{"compound": "HfZrGe2O8", "space_group": "Pm", "method": "GGA-PBEsol", "average volume per atom [Å^3/atom]": 11}
{"compound": "monoclinic AsOF", "space_group": "Cc", "method": "HSE06+D3(BJ)", "average volume per atom [Å^3/atom]": 17}
{"compound": "cubic Fr2MoAgI6 (francium molybdenum silver iodide)", "space_group": "Fm-3m", "method": "GGA-PBEsol", "average volume per atom [Å^3/atom]": 38}
{"compound": "rhombohedral zinc germanate", "space_group": "R-3", "method": "vdW-DF-cx", "average volume per atom [Å^3/atom]": 13, "expt.": "volume = 13.41 Å³/atom (diffraction)"}
{"compound": "NaAgSn2I6", "space_group": "R3", "method": "r2SCAN+rVV10", "average volume per atom [Å^3/atom]": 38}
{"compound": "stannite-type copper zinc silicon selenide", "method": "r²SCAN", "average volume per atom [Å^3/atom]": 21}
{"compound": "rhombohedral intermetallic Y2NiRu3", "space_group": "R-3m", "method": "r²SCAN", "average volume per atom [Å^3/atom]": 17}
{"compound": "RhSi", "space_group": "Pnma", "method": "r²SCAN", "average volume per atom [Å^3/atom]": 14, "expt.": "RhSi (P21/c): volume = 13.04 Å³/atom (diffraction)"}
{"compound": "tetragonal intermetallic Ca2Pd3GaAl4", "space_group": "P-4m2", "method": "r²SCAN", "average volume per atom [Å^3/atom]": 19}
{"compound": "SrRh4Ge6", "space_group": "I-42m", "method": "r²SCAN", "average volume per atom [Å^3/atom]": 18}
{"compound": "tetragonal intermetallic FeCu3Ni3", "space_group": "I4mm", "method": "GGA-PBEsol", "average volume per atom [Å^3/atom]": 11}
{"compound": "triclinic C20H20F6O4PS12", "space_group": "P-1", "system": "under an applied pressure of 3 GPa", "method": "HSE06+D3(BJ)", "average volume per atom [Å^3/atom]": 10, "expt.": "C20H20F6O4PS12 (P-1) at ambient pressure: volume = 12.20 Å³/atom (293 K, diffraction)"}
{"compound": "orthorhombic Mo4N3 (molybdenum nitride)", "space_group": "Imm2", "method": "r²SCAN", "average volume per atom [Å^3/atom]": 11}
{"compound": "SiSe2", "space_group": "P3221", "method": "PET-OMat-S (machine-learned potential)", "average volume per atom [Å^3/atom]": 27, "expt.": "SiSe2 (Ibam): volume = 28.25 Å³/atom (diffraction)"}
{"compound": "B2 YRh", "space_group": "Pm-3m", "method": "OFR2", "average volume per atom [Å^3/atom]": 20, "expt.": "volume = 19.77 Å³/atom (diffraction)"}
{"compound": "trigonal Mn2ZnAs2 (manganese zinc arsenide)", "space_group": "P-3m1", "method": "HSE", "average volume per atom [Å^3/atom]": 20, "expt.": "volume = 19.13 Å³/atom (diffraction)"}